zincblende boron phosphide (F-43m) (under uniaxial strain of +2.4% in the [111] direction, other dimensions fixed) was studied in TASK, where its calculated direct band gap equals 3.157 eV. In experiments on BP (F-43m), the smallest direct gap is 4.25 eV (film, photo- and electroreflectance).
Within PBE0@PBE, GaB5N4P2 (Amm2) (at 1 GPa) is found to have a calculated direct band gap of 1.645 eV.
TiSi2C3 (I-4m2) (-1% biaxial strain in the (001) plane) was studied in DFT-HSE06, where its calculated direct band gap equals 1.688 eV.
Within PBE0@PBE, MgPbO2 (P4mm) (at 3 gigapascals) is found to have a calculated direct band gap of 3.584 eV.